Calculated properties

Formula	Space group	System	Functional	Remark	Result	expt.
C2/c Nb₂O₅(100) covered by R3̄m PdCoO₂(0001)	-	-	r2SCAN+rVV10	this method failed a lab check: work of separation	work of separation W_sep 2.20 J/m^2	-
LaMg₂Ag₃	P4/mmm	-	r2SCAN	-	⟨V_Bader⟩(La) 24.1 Å3; ⟨V_Bader⟩(Mg) 6.5 Å3; ⟨V_Bader⟩(Ag) 29.2 Å3	-
AlN	P4₂/mnm	external pressure of 6 GPa	PBEsol	-	average volume per atom 10.6 Å^3/atom	AlN (P63mc) at ambient pressure: volume = 10.43 Å³/atom (diffraction)
FeRhSe₂	P4̄m2	-	r2SCAN	-	average spin moment per Fe atom including induced moments 3.02 μB	-
defect chalcopyrite ZnGa₂S₄	-	-	r2SCAN	-	E_form -0.89 eV per atom	-
Ag₃HfTe₄	P4̄3m	neutral vacancy on the Ag sublattice (VAg), under silver-rich conditions	r2SCAN	-	E_f 1.29 eV	-
Sc₃Ga₂	I4/mcm	-	r2SCAN	-	magnetization M 0.05 μ_B/atom	-
PbSnSeS	Pmm2	+3% biaxial strain in the (100) plane, other dimensions held	PBEsol	without LO-TO splitting	top zone-centre optical mode 194 1/cm	-
BaMnPuO₆	P3̄1c	-	r2SCAN shifted to the HSE06 gap	-	calculated onset–gap separation (E_onset − E_gap) 0.02 eV; photon energy at which the direct absorption coefficient reaches 10 μm⁻¹ 3.28 eV; α_direct at λ = 589 nm 0.00 per μm; ideal solar cell efficiency for a 0.5 μm thick absorber with direct absorption only 7.5 %	-
BaPt(PO₄)₂	C2/m	-	r2SCAN	-	elastic stiffness constant C46 -12.4 GPa	-
Ge₆SnSi₃C₆	Pm	ε_biax = +2% in the (001) plane	TASK	-	direction-averaged hole mass mh (harmonic mean) 0.348 m_e	-
VCuZn	I4mm	-	r2SCAN	-	elastic shear modulus 65.5 GPa; E 168 GPa; Poisson coefficient 0.28; mass density 7.62 g/cc; incompressibility K 127 GPa; universal anisotropy index A^U 1.5	-
R3̄m GeSb₂Te₄(0001) covered by P3̄m1 Ge₂Sb₂Te₅(0001)	-	-	r2SCAN+rVV10	-	work of separation W_sep 0.34 J/m^2; shortest interatomic distance across the interface 3.89 angstrom; interface dipole -0.01 eV	-
Tb₃GaO₆	Cmc2₁	T/K = 600	r2SCAN	-	phonon frequency at 50% of cumulative κ_lat (grain size 100 nm) 59 1/cm; phonon frequency at 90% of cumulative κ_lat (grain size 100 nm) 190 1/cm	-
La₂TiIr₃Si₄	P4̄m2	Mössbauer hyperfine parameters of 193Ir	r2SCAN	-	mean IS (vs. metallic Ir) 0.90 mm/s	-
FeRh2In	Fm-3m	(110) surface, 4.4 Å film	vdW-DF-cx	-	magnetization M 1.05 μ_B/atom	-
Ca₃Ni₄Cu₄	I4̄3m	-	r2SCAN	-	dNN(Ni–Cu) 2.30 angstrom; dNN(Ca–Cu) 2.96 angstrom	-
CaF₂	Fm3̄m	H interstitial neighboring a vacancy on the Ca sublattice (Hᵢ–V(Ca))	PBE0	the host may rearrange around v_Ca–H_i(+1)	(+/0) defect level above the top of the valence band 1.56 eV	-
ZnSnTeO₆	P321	T/K = 600	r2SCAN	-	κ_lat (a axis) 2.9 W m-1 K-1; lattice thermal conductivity κl in the b direction 2.9 W m-1 K-1; phonon thermal conductivity parallel to c 2.8 W m-1 K-1	-
Ca3Pd4Si4	Immm	-	r2SCAN	-	reflectivity for light of wavelength 450 nm 52 %; reflectivity for light of wavelength 550 nm 58 %; reflectivity for light of wavelength 633 nm 56 %; reflectivity for light of wavelength 650 nm 57 %	-
2H-MoS2	P63/mmc	Ta on Mo's site next to interstitial H	HSE06	-	association energy (> 0 is attractive) for (Ta(Mo)–Hᵢ) (q = 0) from Ta(Mo) (q = -1) + Hᵢ (q = +1) 0.52 eV	-
Ni2Zn	P-3m1	-	r2SCAN	-	Re(ε) at 633 nm -8.5; imaginary relative permittivity (2nk) at 633 nm 20	-
film of TaPt₃ on InGaAs₂(110)	-	-	r2SCAN	-	interfacial energy 0.86 J/m^2	-
Th₂Ga	I4/mcm	-	r2SCAN	-	spectral extent of optical hyperbolicity 0.00 eV; avg. Im ε_inter for λ from 800 to 2500 nm 73	-
Rb₃Mn₂Br₄Cl₃	Immm	-	r2SCAN+U+rVV10 shifted to the HSE06 gap	-	static refractive index n(0) 1.76; ε∞ 3.09; refractive index at a wavelength of 589 nm 1.79; static electronic birefringence 0.028; birefringence (λ = 589 nm) 0.033; constringence 33	-
Ti6PtSb	Pm-3	(110) surface	r2SCAN	-	WF 3.32 eV	-
RbAuBr₃	C2/m	-	HSE06	-	calculated smallest direct gap 0.86 eV; calculated fundamental gap including spin–orbit effects 0.75 eV; calculated direct band gap with SOC 0.85 eV	-
CrRhAs₂	Pmc2₁	-	r2SCAN	-	average volume per atom 15.7 Å^3/atom	-
CsGdZnSe3	Cmcm	-	r2SCAN+rVV10	-	vibrational Helmholtz energy A_vib at 50 K 21 meV per atom; vibrational Helmholtz energy A_vib at 100 K 14 meV per atom; vibrational Helmholtz energy A_vib at 200 K -13 meV per atom; vibrational Helmholtz energy A_vib at 298 K -52 meV per atom; vibrational Helmholtz energy A_vib at 600 K -215 meV per atom; vibrational Helmholtz energy A_vib at 1000 K -491 meV per atom	-
Zn₄B₆O₁₂S	I4̄3m	-	r2SCAN	-	calculated smallest direct gap 5.37 eV	-
Pb₂Hg₃Te₅	I4̄m2	cell parameters taken from Cd₂Hg₃Te₅	HSE06	-	calculated bandgap energy 0.80 eV	-
CaAu₄Al₃	P4/mmm	-	r2SCAN	-	dNN(Au–Al) 2.55 angstrom; dNN(Ca–Al) 3.37 angstrom	-